DFT results

formula	space group	case	theory	remark	result	expt.
Y2CaSi3O10	P-1	-	r2SCAN	-	elastic constant (C11) 243 GPa; elastic constant (C12) 33.2 GPa; elastic constant (C13) 41.8 GPa; elastic constant (C22) 197 GPa; elastic constant (C23) 49.2 GPa; elastic constant (C33) 201 GPa	-
NiWxMo1−xO4 (x = 0.75)	P2/c	random substitutional alloy	r2SCAN+U	-	volume 10.7 Å³ per atom	-
MgAl2(PO4)2(OH)2·8H2O	P-1	-	r2SCAN	-	electron Frohlich coupling 2.31; electron polaron binding 204 meV; electron polaron mass 0.80 m_e; hole Frohlich coupling 9.35; mean longitudinal polar phonon 85 meV	-
Cu4Bi2O5	Pnna	-	HSE06	-	calculated least direct gap 2.18 eV	-
Al3InP2SbAs	Amm2	at 4.5 GPa	SG4	-	volume 22.7 Å³ per atom	-
Au2Ba6N	P21/c	-	r2SCAN	-	energy of formation -0.55 eV per atom	-
SiGe	Pmma	Ga substituting for Si (site 3 of 3), 1 in 24	r2SCAN	-	lattice constant a 3.930 Å; lattice constant b 3.918 Å; lattice constant c 16.72 Å; mean distance from the doped site to its 4 nearest neighbours 2.413 Å; change in volume per atom 0.311 %	-
CdHg3O4	I-42m	-	r2SCAN	-	density 9.25 g/cm³; energy above competing phases 154 meV/atom; states at Fermi level 0.04 per eV per atom	-
1T-TiSe2	P-3m1	-	PBE	-	calculated band gap 0.00 eV	band gap 0.08 eV (1T, normal state (1x1x1), 300 K, ARPES)
Sc3BC3	Cmcm	-	r2SCAN	-	interband ε2 (0.5 eV) 8.2; interband ε2 (0.75 eV) 4.4; interband ε2 (1 eV) 5.3; interband ε2 (1.25 eV) 6.8; interband ε2 (1.5 eV) 15; interband ε2 (2 eV) 9.8	-
Nb6TiCs2O18	P-3m1	-	r2SCAN	-	energy above hull 0.0 meV/atom; cohesive energy 6.48 eV/atom; density 4.73 g/cm³	density 4.78 g/cm³ (powder)
TiLu2O5	C2/c	hole carriers	r2SCAN + spin-orbit coupling	-	highest power factor over relaxation time (300 K) 12 ×10¹⁰ W/(m K² s); highest power factor over relaxation time (600 K) 18 ×10¹⁰ W/(m K² s); highest power factor over relaxation time (900 K) 18 ×10¹⁰ W/(m K² s)	-
Pt8Te	I4/mmm	-	r2SCAN	-	interband ε2 (0.5 eV) 89; interband ε2 (0.75 eV) 96; interband ε2 (1 eV) 75; interband ε2 (1.25 eV) 66; interband ε2 (1.5 eV) 50; interband ε2 (2 eV) 29	-
CuCo2Nb3	P-3m1	-	optB88-vdW	-	density of states within about 0.2 eV of the Fermi level 0.891 states/eV per atom	-
AlCoO3	Fddd	no spin	r2SCAN+U	-	density 4.91 g/cm³	-
Rb2(C6HO4Cl2)2(C6H2O4Cl2)·6H2O	P-1	point defect V_C	DD-RSH-CAM	-	transition level above valence band (+1/0) 1.18 eV; transition level below conduction band (+1/0) 2.10 eV	-
SnSrSe2	Pmc21	-	r2SCAN+rVV10	-	calculated least direct gap 0.64 eV; calculated band gap with spin-orbit coupling 0.51 eV	-
AlB2-type HfB2	P6/mmm	-	optB86b-vdW	-	elastic constant C33 455 GPa; elastic constant C44 264 GPa; elastic constant C66 265 GPa	-
amorphous Sn69Ga31 oxide	-	-	r2SCAN+rVV10	a learned potential made the glass	harmonic heat capacity (500 K) 0.473 J/(g K); harmonic heat capacity (600 K) 0.490 J/(g K)	-
Zn2AgSrSi2	P-3m1	-	PET-OMat-S (machine-learned potential)	-	lowest optical phonon at the zone centre (negative if imaginary) 69.17 cm⁻¹	-
GeSi29N40	Pm	-	r2SCAN	-	shear modulus 129 GPa; Young's modulus 332 GPa	-
Ca4Mn3O3(BO3)3(CO3)	P63	-	r2SCAN+U	-	site moments (Mn) 3.31 μB	-
Ti2Fe3Al	R-3m	double counting: fixed, bands: pbesol, kelvin: 600	PBEsol+DMFT at 600 K with a fixed double counting	-	magnetic ions' share of the states at the poorer edge of the gap by DMFT, taken as 0 if there is no gap or a wide band sets it 0.00 %	-
Sc2CoGa2Al10	P4/mmm	(113) surface, no spin	PBEsol	-	surface energy 1.39 J/m²	-